- C14H18Cl2HgN2 in P-4b2: r2SCAN+rVV10 pressure coefficient of the band gap dE_g/dP -160 meV/GPa, calculated band gap volume deformation potential 2.16 eV, calculated direct-gap volume deformation potential aV 1.17 eV, bulk modulus under hydrostatic loading 13.5 GPa
- pyrite-type MnSe2: r²SCAN pressure coefficient of the band gap dE_g/dP -61.9 meV/GPa, calculated band gap volume deformation potential 3.48 eV, logarithmic volume derivative of the magnetic moment 0.24, bulk modulus under hydrostatic loading 56.3 GPa [observed: bulk modulus = 56.1 GPa (powder, synchrotron X-ray diffraction in a diamond-anvil cell)]
- RbCs2Sb2Br9 in P-3m1: r2SCAN+rVV10 pressure coefficient of the band gap dE_g/dP -134 meV/GPa, calculated band gap volume deformation potential 2.11 eV, calculated direct-gap volume deformation potential aV 1.88 eV, bulk modulus under hydrostatic loading 15.8 GPa
- GeO in Pmn2_1: r2SCAN+rVV10 pressure coefficient of the band gap dE_g/dP -169 meV/GPa, calculated band gap volume deformation potential 4.35 eV, calculated direct-gap volume deformation potential aV 1.06 eV, bulk modulus under hydrostatic loading 25.8 GPa
- strontium fluorapatite (Sr5P3O12F): r²SCAN pressure coefficient of the band gap dE_g/dP 72.5 meV/GPa, calculated band gap volume deformation potential -6.04 eV, calculated direct-gap volume deformation potential aV -6.08 eV, bulk modulus under hydrostatic loading 83.3 GPa
- IrSbSe in P2_1/c: r²SCAN pressure coefficient of the band gap dE_g/dP 15.7 meV/GPa, calculated band gap volume deformation potential -2.13 eV, calculated direct-gap volume deformation potential aV -2.78 eV, bulk modulus under hydrostatic loading 136 GPa
- VCrCa2O7 in Cm: r2SCAN+U pressure coefficient of the band gap dE_g/dP -5.0 meV/GPa, calculated band gap volume deformation potential 0.38 eV, calculated direct-gap volume deformation potential aV 0.17 eV, logarithmic volume derivative of the magnetic moment 0.18, bulk modulus under hydrostatic loading 77.1 GPa
- PdSrBaO3 in C2/m: r²SCAN pressure coefficient of the band gap dE_g/dP 0.4 meV/GPa, calculated band gap volume deformation potential -0.04 eV, calculated direct-gap volume deformation potential aV -1.30 eV, bulk modulus under hydrostatic loading 98.7 GPa